Computed values

- β-lithium antimonide, uniaxial [110] strain of +1.6%: GW (G0W0@PBEsol) calculated smallest direct gap 3.105 eV [experiment: Li3Sb (Fm-3m): smallest direct gap = 3.1 eV (film, optical)]
- Cs2NaGdCl6 (space group Fm-3m): HSE calculated energy gap 6.32 eV
- cubic spinel zinc indium sulfide, fixed CdIn2S4 cell: HSE06@PBE calculated energy gap 1.86 eV [experiment: unstrained ZnIn2S4 (spinel, Fd-3m): band gap = 2.4 eV (80 K, photoluminescence and resonant Raman)]
- shandite-type Ni3Sn2S2, biaxially strained by -0.75% in the (0001) plane: GGA-PBEsol phonon-limited in-plane resistivity ρab at 300 K 33.48 μΩ-cm, phonon contribution to the c-axis resistivity at 300 K 77.13 μΩ-cm, electron-phonon interaction constant lambda 0.397, average distance an electron travels between collisions at 300 K 5.791 nm [experiment: unstrained Ni3Sn2S2 (R-3m): resistivity = 40 μΩ cm (polycrystal, 98% dense, 300 K, Linseis LSR3-800)]